DFT results

Task: estimate the r2SCAN+rVV10 shifted to the HSE06 gap result for Al(OH)2Cl·2H2O (C2/c).
Answer: long-wavelength index of refraction 1.51, ion-clamped dielectric constant 2.29, refractive index n (λ = 589 nm) 1.52, optical anisotropy Δn in the long-wavelength limit 0.037, 589 nm birefringence 0.037 and constringence 68

Q: What does GW (G0W0@HSE06) give for GaAlBP3 (P3m1)?
A: The computed lowest direct bandgap is 2.245 eV.

Q: What does r2SCAN give for Cs3(O2)2 (Fdd2)?
A: The formation energy from the elements is -1.1 eV/atom.

Q: What does r2SCAN+U and HSE06 give for Mg4Mo2O9 (C2/c)?
A: The ion-clamped dielectric constant is 4.06, the ε_0 − ε_∞ is 10.2, the refractive index is 2.01, the linear birefringence is 0.073, the reflectance R (hν < E_g) is 0.113 and the optical polarizability is 19.2 Å³ per formula unit.

Q: What does r2SCAN+U give for Tl2FeRhO6 (R3)?
A: The (ρλ)_max (worst transport axis) is 964 ×10⁻¹⁶ Ω m².

Q: What does HSE06 give for interstitial tellurium in Te2O3F2 (P-1)?
A: The acceptor ionization energy (0/−) is 3.49 eV, the (0/−) acceptor level below the conduction band is 1.17 eV, the (−/2−) double acceptor level above the valence band is 3.70 eV, the (−/2−) double acceptor level below the conduction band is 0.96 eV, the (2−/3−) triple acceptor level above the valence band is 3.76 eV and the (2−/3−) triple acceptor level below the conduction band is 0.89 eV.

Task: estimate the diffusion Monte Carlo on cohesion (with LDA's fixed nodes) result for Ba4SrO5 (R-3m).
Answer: DMC cohesive energy 5.06 eV/atom

Task: estimate the r2SCAN result for CdIn2TiO6 (R3).
Answer: distance between the nearest titanium and oxygen atoms 1.92 Å, distance between the nearest indium and oxygen atoms 2.10 Å and distance between the nearest cadmium and oxygen atoms 2.18 Å

Q: What does r2SCAN with HSE06 band edges give for tantalum-site chromium in B-Ta2O5?
A: The ZPL (e⁻ capture at q = -1) is 2.43 eV, the d_FC (electron capture, initial charge state -1) is 1.11 eV, the average phonon energy for electron capture in charge state -1 is 82 meV, the lower bound on the Huang–Rhys factor S for electron capture in charge state -1 is 13.6, the classical activation energy for non-radiative electron capture by a centre of charge -1 is 0.39 eV and the luminescence band maximum for radiative capture of an electron by the defect with charge -1 is 1.32 eV.

Q: What does r2SCAN+rVV10 give for Bi3SbTe6 (P21/m)?
A: The B/G is 3.17, the speed of sound (longitudinal) is 2.29 km/s, the transverse speed of sound is 1.08 km/s, the v_m is 1.22 km/s, the Debye temperature θ_D is 110 K and the theoretical minimum κ_L is 0.23 W/m·K.

Q: What does LDA give for C16H12Se2 (P21/c) (remark: doubtful: the result may have an error that comes from the set-up or the analysis)?
A: The CBM effective mass is 5.80 m0.

Task: estimate the r2SCAN+U+rVV10 result for NiBr2 (R-3m) (remark: without LO-TO splitting).
Answer: highest phonon wavenumber at q = 0 (without LO–TO splitting) 227 cm-1

Q: What does r2SCAN give for xenotime-type ScPO4 (at T = 600 K)?
A: The upper cut-off frequency enclosing 50% of the integrated spectral thermal conductivity κ(ω) for 100 nm grains is 151 cm-1 and the upper cut-off frequency enclosing 90% of the integrated spectral thermal conductivity κ(ω) for 100 nm grains is 379 cm-1.

Q: What does LDA give for GaF3 (R-3c)?
A: The volume per atom is 11 Å^3/atom.
Experiment gives it a volume of 11.77 Å³/atom (293 K, diffraction).

Task: estimate the r2SCAN+rVV10 result for Ca2InBi4 (I4/mmm).
Answer: (ρλ)_max (worst transport axis) 29.2 ×10⁻¹⁶ Ω m²

Q: What does r2SCAN+rVV10 give for the (010) face of Rb2AgVS4 (Fddd) (terminated by 2 S, with Rb2AgV beneath, from the bulk band edges)?
A: The VBM depth below vacuum is 5.3 eV.

Task: estimate the r2SCAN result for Ca2ZnIn3 (Cm).
Answer: plasma frequency 3.67 eV, rms band velocity at the Fermi level 6.24 ×10⁵ m/s, ρλ 24.2 ×10⁻¹⁶ Ω m², min. plasma freq. 3.46 eV, largest principal plasma frequency 3.92 eV and electrical resistivity times electron mean free path (ρ·λ) for transport along the best axis 22.7 ×10⁻¹⁶ Ω m²

Q: What does PBEsol+DMFT give for the (110) face of NiBiO4 (I41md) (t_film = 4.7 Å)?
A: The maximum dynamically screened moment of a d shell in the paramagnetic state is 0.967 μB and the maximum equal-time d-shell moment is 1.370 μB.

Task: estimate the r2SCAN+U result for Sr2CuFeSn2O6 (Pnc2).
Answer: computed bandgap energy 1.7 eV

Q: What does r2SCAN give for ScZrCoIr (F-43m)?
A: The elastic stiffness constant C11 is 250 GPa, the elastic stiffness constant C12 is 111 GPa and the elastic stiffness constant C44 is 77.4 GPa.

Q: What does r2SCAN+rVV10 give for Fm-3m Na2O(111) on Fm-3m SrTe(100)?
A: The interface separation energy is 0.40 J/m2, the minimum atom–atom distance between film and substrate is 2.58 Å and the interface dipole is -1.98 eV.

Task: estimate the r2SCAN+U result for Sr2CoUO6 (P21/c).
Answer: elastic stiffness constant C46 2.3 GPa

Task: estimate the r2SCAN result for BaSrTe2 (R-3m) (-1.5% uniaxial strain parallel to [11-20]).
Answer: lowest Γ-point phonon frequency excluding acoustic modes (imaginary reported as negative) 78.17 cm-1, average ε_∞ 5.366 and polarization-averaged long-wavelength refractive index 2.316

Task: estimate the r2SCAN+SOC result for the (10-10) surface of ZrPdAg (P63/mmc) (12.3 Å film).
Answer: workfunction 3.3 eV